r2SCAN meta-GGA run on La2Rh2Ag (P2/m, no. 10), biaxially strained by +1.2% in the (001) plane finished: atomic volume = 24.0 A^3/atom
r2SCAN+rVV10 run on MnWSiS6 (P1, no. 1) finished: atomic volume = 18.3 A^3/atom
rigid-ion Morse (force field) run on MgO (Fm-3m), -0.8% uniaxial strain along [110] finished: atomic volume = 9.5 A^3/atom; vs measured: unstrained MgO (Fm-3m): volume 9.33 Å³/atom (diffraction)
r2SCAN+rVV10 run on NpSe2I12 (R-3m) finished: atomic volume = 50.3 A^3/atom